According to revPBE+D3, Fe₂As (diiron arsenide) [P4/nmm] has a m_spin(Fe) of 1.96 Bohr magnetons. As measured, it has an ordered moment of 2.05 μB (Cu2Sb type, for Fe, M(II) site). At the r2SCAN+D4 level, clinopyroxene CaFeSi₂O₆ shows a m_spin(Fe) of 3.43 Bohr magnetons. At the r2SCAN+D4 level, L12-ordered Fe₃Pt shows a m_spin(Fe) of 3.10 Bohr magnetons and a m_spin(Pt) of 0.38 Bohr magnetons. Experimentally, it has an ordered moment of 2.7 μB (for Fe) and an ordered moment of 0.5 μB (ordered fcc, for Pt). At the DFT-PBEsol level, marcasite-type iron diselenide shows a m_spin(Fe) of 0.00 Bohr magnetons. At the r2SCAN+D4 level, FeBr₂ (ferrous bromide) [P3̄m1] shows a m_spin(Fe) of 3.55 Bohr magnetons. Experimentally, FeBr2 (P-3m1) has an ordered moment of 4.4 μB (hexagonal, for Fe, neutron diffraction). At the HSEsol level, FeV2O4 [Fd-3m] shows a m_spin(Fe) of 3.35 Bohr magnetons and a m_spin(V) of 1.55 Bohr magnetons. When FeV2O4 (Fd-3m) is measured, the ordered moment is 0.85 μB (spinel, for V).